Crystal	Symmetry	System	experiment	Theory	Minimum direct G0W0 band gap (r2SCAN starting point) [eV]	Energy difference between the lowest direct and fundamental quasiparticle gaps (G₀W₀, r²SCAN starting point) [eV]
AlInO3	Pnma	start: r²SCAN	-	G0W0@r2SCAN	5.28	0.00
LaLuSe3	P21/m	start: r²SCAN	-	G0W0@r2SCAN	2.51	0.47
wolframite-type ScNbO4	P2/c	start: r²SCAN	band gap 4.8 eV (monoclinic wolframite-type, powder, UV-vis diffuse reflectance)	G0W0@r2SCAN	5.52	0.04
Ca2Cl5Na	Cmcm	start: r²SCAN	-	G0W0@r2SCAN	8.51	0.00